{"compound": "cuprite (Cu2O)", "method": "HSE06", "calculated E_g^dir [eV]": 1.96, "density ρ [g cm⁻³]": 6.06, "E_hull (compound itself excluded from the hull) [meV/atom]": -14, "measured": "band gap 2.2 eV (direct), density 6 g/cm³ (cubic, 298 K)"}
{"compound": "NiFe2O4", "space_group": "Pmma, no. 51", "method": "r2SCAN+U", "formation enthalpy [eV per atom]": -1.54, "measured": "NiFe2O4 (Fd-3m): formation enthalpy -1081.1 kJ/mol"}
{"compound": "HgZn2S3", "space_group": "P3m1, no. 156", "method": "LDA", "directionally averaged hole effective mass (harmonic mean) [m₀]": 0.260}
{"compound": "alpha-Cr2O3", "system": "u: 6.5, double counting: following, kelvin: 600", "method": "PBEsol+DMFT at 600 K with U = 6.5 eV", "relative DMFT spectral weight of the magnetic ions at the poorer gap edge (taken as 0 for no gap or a gap set by a wide band) [%]": 82}
{"compound": "TlBiS2", "space_group": "R-3m", "system": "at 4 GPa", "method": "HSE06", "calculated E_g^dir [eV]": 0.260, "measured": "TlBiS2 (R-3m) at ambient pressure: band gap 0.4 eV"}
{"compound": "Si2B3O4N3", "space_group": "Cm", "method": "r²SCAN", "net spin moment [μB per atom]": 0.00}
{"compound": "tetragonal perovskite PbTiO3", "method": "GW (G0W0 from PBE)", "calculated E_g^dir [eV]": 3.899}
{"compound": "KCuO2", "space_group": "Cmcm", "method": "r2SCAN+U", "mean atomic volume [Å³/atom]": 17.3, "measured": "volume 17.33 Å³/atom (diffraction)"}
{"compound": "MnF3", "space_group": "I4/mcm, no. 140", "method": "r2SCAN+U", "density ρ [g cm⁻³]": 3.33, "E_hull (compound itself excluded from the hull) [meV/atom]": 22, "Fermi-level density of states [per eV per atom]": 0.14, "measured": "MnF3 (triclinic, distorted rhombohedral, P-1): density 3.66 g/cm³ (powder, X-ray diffraction)"}
{"compound": "Ni3CoO4", "space_group": "Cmmm, no. 65", "method": "r2SCAN+U", "mean atomic volume [Å³/atom]": 9.3}
{"compound": "In2IBr", "space_group": "Amm2, no. 38", "method": "r2SCAN+rVV10", "frequency of the softest optical mode at the Brillouin-zone center [cm⁻¹]": -3, "maximum phonon frequency ω_max at Γ (with NAC) [cm⁻¹]": 128}
{"compound": "NaCa3Ag2P3", "space_group": "Amm2", "method": "r²SCAN", "m_h* along the heaviest direction [m₀]": 1.18, "energy separation between the highest and second-highest valence bands at the VBM k-point [eV]": 0.51, "minimum interband spacing to the next-higher band over near-edge electron states [eV]": 0.58, "minimum splitting between the top two valence bands near the VBM [eV]": 0.44, "average effective mass of the heavier carrier [m₀]": 0.27}